DFT results

CaIrIn3Ga (space group Pmma) by r²SCAN => mean imaginary dielectric constant ε₂ due to interband transitions at wavelengths of 800 to 2500 nm 24
AuSc4N3 (space group P63/mmc) by r²SCAN => magnetization M 0.10 μB/atom
EuPtGe3 (space group I4mm) by r²SCAN => magnitude of the spin contribution to the europium magnetic moment in the presence of SOC 6.77 Bohr magnetons
AuCu I, ε_[100] = +2%, uniaxial by r²SCAN+SOC => volume per atom 14.4 A^3/atom; vs observed: unstrained AuCu (P4/mmm): volume = 14.39 Å³/atom (diffraction)
TiTaS4 (space group C2/m) by r²SCAN+rVV10 => volume per atom 19.4 A^3/atom
WSb2O6 (space group Aea2) by r²SCAN => W–O nearest-neighbor distance 1.79 Å, Sb–O nearest-neighbor distance 1.98 Å
Ca3Al2TiSi3O13F2 (space group P-1) by a hybrid's calculation of manganese's light (HSE06 ΔSCF on r²SCAN+U's structure, scaled to measurement) => emission energy E_em of Mn²⁺ 1.993 eV
Ni5PtAl6 (space group Cmmm) by r²SCAN => density of states at the Fermi level 0.38 per eV per atom
Na2BeSnCl6 (space group R3) by r²SCAN+rVV10 => Bader volume averaged over Na sites 9.6 Å^3, Bader volume averaged over Be sites 2.1 Å^3, Bader volume averaged over Sn sites 24.7 Å^3, Bader volume averaged over Cl sites 34.5 Å^3
AuGa5Te8 (space group C2) by r²SCAN+rVV10 => Bader partial charge averaged over Au sites -0.30 e, Bader partial charge averaged over Ga sites 0.67 e, Bader partial charge averaged over Te sites -0.38 e
KCaAs (space group P4/nmm) by r²SCAN+rVV10 (remark: has imaginary modes; without LO-TO splitting) => highest optical phonon frequency at Γ 234 cm⁻¹
BaPt2Bi2 (space group P2_1/m) by r²SCAN+rVV10 => reflectivity for light of wavelength 450 nm 40 %, reflectivity for light of wavelength 550 nm 43 %, reflectivity for light of wavelength 633 nm 49 %, reflectivity for light of wavelength 650 nm 50 %
PtSeBr2 (space group P-1) by r²SCAN+rVV10 => Bader volume averaged over Pt sites 20.6 Å^3, Bader volume averaged over Se sites 20.5 Å^3, Bader volume averaged over Br sites 30.6 Å^3
VAu5 (space group Cmmm) by r²SCAN => modulus of rigidity 33.0 GPa, modulus of elasticity in tension 92.1 GPa, Poisson ratio 0.40, density 16.6 g/cc, K 147 GPa, universal anisotropy index A^U 1.1
In3AlO6 (space group R-3), holes by HSE06 + spin-orbit coupling => peak τ-scaled power factor σS²/τ at 300 K 21 ×10¹⁰ W/(m K² s), peak τ-scaled power factor σS²/τ at 600 K 24 ×10¹⁰ W/(m K² s), peak τ-scaled power factor σS²/τ at 900 K 25 ×10¹⁰ W/(m K² s)
Y(SeO4)F (space group C2/m) by HSE06 => calculated smallest direct gap 6.44 eV, calculated E_gap with SO coupling 6.42 eV
cobalt metaborate (space group C2/c) by r²SCAN (remark: not the ground state; doubtful: the run may have ended in a false, metastable or unconverged electronic or spin state) => minimum optical phonon frequency ω_min at the Γ point (imaginary modes negative) -1346 cm⁻¹
Y2Pd2In (space group C2/c) by r²SCAN => wavelength of the dip in R(λ) 400 nm, reflectance at the dip 34 %
cubic yttrium oxide, Ca-Si pair (Ca_Y–Si_Y) by HSE06 (remark: the host may rearrange around Ca_Y–Si_Y(+2); the host may rearrange around Ca_Y(+1)) => E_b (isolated defects minus complex) for Fermi level at the host's own trapped hole's level 0.66 eV
AlSb (space group F-43m) by HSEsol => calculated E_gap 1.68 eV; vs observed: band gap = 1.63 eV (300 K)
Ga3Al2P2Sb3 (space group Cm), (010) surface, 4.1 Å film by r²SCAN => surface ionization potential 5.41 eV
ordered NiGe0.125Si0.875 (space group P-1), temp. 300 K by r²SCAN (remark: metallic, and in good metals electrons carry most of the heat; the lattice part leaves out scattering by electrons, so may be too high) => κ_ph 7.4 W/(m·K), lattice thermal conductivity κ_l in the absence of isotopic disorder 7.5 W/(m·K), lattice thermal conductivity at a crystallite size of 100 nm 4.9 W/(m·K), lattice heat diffusivity 2.5 mm²/s, isochoric heat capacity per unit volume 3.01 MJ/(m³ K), anharmonic phonon line width in % of frequency (heat-capacity-weighted average) 1.1
BaAc2Mn2O7 (space group I4/mmm) by r²SCAN+U => density of states at the Fermi level 0.085 per eV per atom
Ba2In5P5 (space group Pnma) by r²SCAN+rVV10 => effective mass of electrons along the crystallographic b axis 0.27 m₀, electron effective mass along c 0.57 m₀, electron effective mass along the a axis 1.5 m₀
CoSb2Te5 (space group P3) by r²SCAN+rVV10 => E_form -0.12 eV atom⁻¹
ordered Hf0.75Ti0.25Fe2 (space group R3m), +1.5% (10-10) biaxial strain by r²SCAN (remark: doubtful) => magnetization M 1.22 μB/atom
Ge2HfO4 (space group P4_2/mbc) by PBEsol => minimum optical phonon frequency ω_min at the Γ point (imaginary modes negative) 56.54 cm⁻¹, direction-averaged optical dielectric constant 4.986, zero-frequency electronic refractive index (directional average) 2.233, extraordinary minus ordinary refractive index 0.092
MnCo8 (space group I4/mmm) by r²SCAN => on-site magnetic moment m_Mn 3.47 Bohr magnetons
Si3As2O9 (space group P6_3/m) by HSE06 => calculated smallest direct gap 6.65 eV
La4SiO8 (space group Pnma), N-for-O substitution (N_O), crystallographic site 4c, frac. coords. [0.34, 0.25, 0.76] by r²SCAN with HSE06 band edges => ε(+/0) − E_v 0.78 eV, donor ionization energy (+/0) 4.92 eV, acceptor ionization energy (0/−) 1.77 eV, E_c − ε(0/−) 3.93 eV
Rb2K5O2I3 (space group I4/mmm) by r²SCAN+rVV10 => K–O nearest-neighbor distance 2.63 Å, Rb–O nearest-neighbor distance 2.68 Å, K–I nearest-neighbor distance 3.66 Å
BaYMnS4 (space group P-1) by r²SCAN => stiffness matrix element C45 -1.4 GPa, stiffness matrix element C46 0.6 GPa, stiffness matrix element C56 3.8 GPa